r2SCAN+rVV10 predicts that Ba5Sb3F (space group I4/mcm) has a volume of 37.8 Å³ per atom.

r2SCAN+U+rVV10 gives Ca2Cu(PO4)2 (space group P-1) a volume of 12.7 Å³ per atom.

r²SCAN predicts that Gd3ScO (space group Pm-3m) has a volume of 23.8 Å³ per atom.

HSEsol gives WO3 (space group P4/nmm) a volume of 13.6 Å³ per atom. Experiment gives WO3 (P4/nmm) a volume of 13.83 Å³/atom (diffraction).

GGA-PBEsol gives MnAl2S2Se2 (space group P1) a volume of 22.5 Å³ per atom.

r²SCAN predicts that Mo3B4 (space group Immm) has a volume of 9.6 Å³ per atom.

r2SCAN+rVV10 predicts that NiAu4Cu5 (space group P4/mmm) has a volume of 13.6 Å³ per atom.

r2SCAN+rVV10 gives SrCrC (space group P4/nmm) a volume of 19.8 Å³ per atom.